Crystal	Symmetry	System	Functional	Result	experimental value
gamma-InSe	-	-	r2SCAN+rVV10	shear modulus 15.4 GPa; Young's modulus 39.0 GPa; Poisson ratio 0.27; density 5.47 g/cm³; hydrostatic bulk modulus 25.5 GPa; universal anisotropy index 1.5	density 5.53 g/cm³ (rhombohedral), bulk modulus 35 GPa (3-layer polytype, ultrasonic measurement)
Cu2SiS3	Cmc21	Si interstitial (Si_i)	r2SCAN with HSE06 band edges	emission width at 300 K (hole capture at charge -1) 0.28 eV	-
β-BiF3	-	-	HSE	calculated band gap 6.17 eV	-
TaZr2Y3N6	C2/m	-	r²SCAN	elastic constant (C46) 21.7 GPa	-